Computed values

Within DFT-HSE06, scheelite-type barium tungsten oxide (space group I4_1/a) (-2% biaxial strain in the (001) plane) is found to have a calculated bandgap of 6.37 eV. Within DFT-HSE06, Lu2Mg3O6 (space group C2/c) is found to have a calculated bandgap of 5.83 eV. Within DFT-HSE06, Cr2TiSe4 (space group Cm) is found to have a calculated bandgap of 0.00 eV. Within DFT-r2SCAN, BaLaAg2 (space group P4/mmm) is found to have a calculated bandgap of 0.00 eV. ZnCoGe2O6 (space group P-1) was studied in r²SCAN+U, where its calculated bandgap equals 2.17 eV. Hf7SiO16 (space group P1) was studied in PBE0, where its calculated bandgap equals 6.85 eV. La2MgInN (space group P4/mmm) was studied in DFT-r2SCAN, where its calculated bandgap equals 0.00 eV. Ga5P3As2 (space group C2) was studied in HSEsol, where its calculated bandgap equals 2.07 eV. As measured, GaAs0.4P0.6 (alloy, F-43m) has a band gap of 2.1 eV (300 K).